Calculated properties

At the BEEF-vdW level, cobalt incorporated on the niobium sublattice in niobium monosulfide (P3m1) (site fraction 1/18) (remark: doubtful: it includes the strain energy of another functional's geometry) shows a substitution energy of 0.89 eV.
At the r²SCAN level, Cs4Au3Cl (I4/mmm) shows a density of 5.11 g/cm³ and an energy above competing phases of 47 meV/atom.
At the r2SCAN+rVV10 with HSE06 band edges level, the BaF2(110)/Cu3VS4(110) interface shows a valence offset (film less substrate) of -4.49 eV and a conduction offset (film less substrate) of 2.35 eV.
According to r²SCAN, Ca2AgSn2 (P4/mbm) has an interband ε2 (0.5 eV) of 42, an interband ε2 (0.75 eV) of 29, an interband ε2 (1 eV) of 14, an interband ε2 (1.25 eV) of 16, an interband ε2 (1.5 eV) of 18 and an interband ε2 (2 eV) of 20.
At the r2SCAN+rVV10 level, Rb2AuTaSe4 (Fddd) shows an energy above hull of 3 meV/atom, a cohesive energy of 4.11 eV/atom, a density of 5.75 g/cm³ and a formation energy with spin-orbit coupling of -1.033 eV/atom.
At the GGA-PBEsol level, CsCu2BiCl6 (R-3) (pressurized to 1.5 GPa) (remark: without LO-TO splitting) shows a highest zone-center phonon frequency of 288 cm-1.
At the r²SCAN level, Ru2AuZn9 (P4/mmm) shows a unscreened plasma energy of free electrons of 4.60 eV, a least unscreened plasma energy over polarisations of 3.72 eV, a lowest plasmon of 14.65 eV, a plasmonic quality −ε1/ε2 at 633 nm of 0.41, a sunlight absorbed by an opaque piece of 38 % and a daylight through a 10 nm film of 25 %.
At the r²SCAN level, MgSiP2 (Cm) shows a volume of 21.0 Å³/atom. As measured, MgSiP2 (I-42d) has a volume of 20.65 Å³/atom (diffraction).
At the r²SCAN level, Ga2TaAsO8 (Cmmm) shows a hole mass (harmonic mean over directions) of 1.724 m_e.
At the HSE level, nitrogen incorporated on the oxygen sublattice in magnesium orthotellurate (R-3) (Wyckoff position 18f (0.03, 0.19, 0.88)) shows a transition level above valence band (+1/0) of 1.31 eV, a transition level below conduction band (+1/0) of 3.79 eV, a transition level above valence band (0/-1) of 2.66 eV and a transition level below conduction band (0/-1) of 2.44 eV.
At the r²SCAN level, a ZrAg/Si(100) Schottky contact shows an interface energy of -0.97 J/m².
According to HSE, Ba2SrRe2O9 (R-3m) has a sizes of the largest moments within atomic spheres (Re) of 0.39 μB.